Compound, Symmetry, System, Functional, Result, experiment
Cs3RbAu2As2, Pm, -, vdW-DF-cx, calculated minimum direct band gap 0.898 eV, -
GaAl2Sb3, P3m1, external pressure of 4 GPa, GW (G0W0 from PBE), calculated minimum direct band gap 1.303 eV, -
Sr3W2O9, R-3m, with the lattice vectors of Ba3W2O9, hybrid DFT (HSE06), calculated minimum direct band gap 3.959 eV, -
BiVO4 (bismuth vanadate), C2, -, hybrid DFT (HSE06), calculated minimum direct band gap 4.463 eV; median optical excitation energy 8.124 eV, -
AlB4P3As2, R3m, -, DFT (r2SCAN), calculated minimum direct band gap 1.925 eV, -
BaZnBiH, P3m1, -, hybrid DFT (HSE06), calculated minimum direct band gap 0.953 eV, -
Sr2CuO2F, R-3m, -, hybrid DFT (HSE06), calculated minimum direct band gap 4.104 eV, -
Sc2SnGeO5, P3m1, -, AK13, calculated minimum direct band gap 0.331 eV, -
MgPb3Sn2Te6, C2/m, -, PBEsol0+SOC, calculated minimum direct band gap 0.892 eV, -
NaCdF3, R3c, [11-20] axis strained uniaxially by -1%, hybrid DFT (HSE06), calculated minimum direct band gap 5.527 eV; median optical excitation energy 15.09 eV; E(ε) − E(0) 0.289 meV/atom; uniaxial stress (tension positive) -0.529 GPa, -
YScTaNbO8, P2, -, hybrid DFT (HSE06), calculated minimum direct band gap 5.328 eV, -
alpha-cristobalite silica, -, ε_biax = -1% in the (110) plane, DD-r2SCANH, calculated minimum direct band gap 10.52 eV, "unstrained SiO2 (P42/mnm): optical gap 8.75 eV (single crystal, 290 K, optical absorption threshold)"
In2Al5P5Sb2, R3m, -1.5% uniaxial strain along [11-20], hybrid DFT (HSE06), calculated minimum direct band gap 1.101 eV; E(ε) − E(0) 1.898 meV/atom; uniaxial stress (tension positive) -1.643 GPa, -
ScI3 (scandium iodide), P6_3/m, -, PBEsol+U, calculated minimum direct band gap 1.553 eV, -
Ba2Zn2Sb2O, P63/mmc, -, mTASK, calculated minimum direct band gap 1.489 eV, -
CH4N2Se, Pmc2_1, applied [100]–[001] shear of +1.8%, HSE06+D3, calculated minimum direct band gap 4.038 eV; harmonic mean of the directional hole effective masses 1.129 mₑ; E(ε) − E(0) -0.025 meV/atom; shear stress 0.008 GPa, -
ScNbO4 (scandium niobate), Cmmm, [100] axis strained uniaxially by +1.6%, WC, calculated minimum direct band gap 2.196 eV, "ScNbO4 (P2/c): optical gap 4.8 eV (from a fit with excitons, not a Tauc plot, at room temperature, by diffuse reflectance, on a powder)"
Ag2HgGeSSe3, Cm, +1% biaxial strain in the (001) plane, DFT (r2SCAN), calculated minimum direct band gap 0.183 eV, -
C6Al2Cl10N2S4, P-1, [001] axis strained uniaxially by -2%, r2SCAN+D4, calculated minimum direct band gap 0.886 eV, -
GaAlN2, P4/nmm, -, WC, calculated minimum direct band gap 2.208 eV, -
Ac2S2Te, P-3m1, -, HISS, calculated minimum direct band gap 3.658 eV; harmonic mean of the directional hole effective masses 0.529 mₑ, -
Li2SrI4, C2/m, -, evGW0@r2SCAN, calculated minimum direct band gap 6.562 eV, -
C8H12, C2/c, external pressure of 2 GPa, GLLB-SC, calculated minimum direct band gap 9.154 eV, -
CsGaCl3(010) surface, P-1, 19.9 Å thick layer, HISS+SOC, calculated minimum direct band gap 5.558 eV, -